| compound | symmetry | case | functional | remark | highest optical phonon frequency at Γ [cm^-1] | expt. |
|---|---|---|---|---|---|---|
| HfZr2TiN4 | I-4m2 | - | SevenNet-l3i5 (machine-learned potential) | without LO-TO splitting | 532 | - |
| PaTaO5 | Pma2 | - | r²SCAN | without LO-TO splitting | 877 | - |
| BaZrS3 | P63/mmc | - | PET-OMat-S (machine-learned potential) | without LO-TO splitting | 354 | - |
| WSe2 | P-6m2 | - | r²SCAN+rVV10 | without LO-TO splitting | 309 | WSe2 (P63/mmc): highest zone-centre phonon 310 cm⁻¹ (resonant Raman scattering) |
| AgCuSn2 | Pmm2 | - | MACE-MPA-0 (machine-learned potential) | without LO-TO splitting | 159 | - |
| Ag2Ga3 | P-3m1 | - | r²SCAN | without LO-TO splitting | 163 | - |
| NaAuSe | Pnma | - | r²SCAN+rVV10 | without LO-TO splitting | 237 | - |
| TaMo | Pm-3m | on the lattice of WMo | PBEsol | without LO-TO splitting | 249 | - |
| TiAlN2 | P-4m2 | - | PBEsol | without LO-TO splitting | 656 | - |
| vacancy-ordered double perovskite Cs2SnCl6 | Fm-3m | -0.5% biaxial strain in the (001) plane | PBEsol | without LO-TO splitting | 293 | unstrained Cs2SnCl6 (vacancy-ordered double perovskite, Fm-3m): highest zone-centre phonon 308 cm⁻¹ (powder, Raman spectroscopy) |
| Mg3Sb2 | P-3m1 | - | PET-OMAD-S (machine-learned potential) | without LO-TO splitting | 243 | - |
| rock-salt TaC | Fm-3m | -0.5% biaxial strain in the (001) plane | PBEsol | without LO-TO splitting | 580 | - |
| YTlTe2 | R-3m | - | PET-OMAD-S (machine-learned potential) | without LO-TO splitting | 176 | - |
| RhPtAl2 | P4/mmm | - | PBEsol | without LO-TO splitting | 389 | - |
| Ti2WAl5 | P4/mmm | - | PET-OMAD-S (machine-learned potential) | without LO-TO splitting | 339 | - |
| rhombohedral GeTe | - | +3% biaxial strain in the (11-20) plane | LDA | without LO-TO splitting | 134 | unstrained GeTe (rhombohedral, R3m): highest zone-centre phonon 122 cm⁻¹ (A1 mode, Raman) |
| LaYO3 | P3m1 | -1.5% biaxial strain in the (10-10) plane | r²SCAN | without LO-TO splitting | 500 | - |
| Zn2SeTe | P-4m2 | - | PET-OMAD-S (machine-learned potential) | without LO-TO splitting | 195 | - |
| CuAl3As2Se2 | P-4m2 | - | r²SCAN | without LO-TO splitting | 404 | - |
| TaHfC2 | P-3m1 | - | PET-OMAD-S (machine-learned potential) | without LO-TO splitting | 646 | - |
| CaLaNSe | R3m | - | r²SCAN | without LO-TO splitting | 369 | - |
| Lu | P63/mmc | at 8 GPa | PET-MAD-S 1.6 (machine-learned potential) | without LO-TO splitting | 134 | - |
| CdZnSe2 | R3m | - | PET-OMAD-S (machine-learned potential) | without LO-TO splitting | 210 | - |
| LuZnSn | F-43m | - | PBEsol | without LO-TO splitting | 181 | - |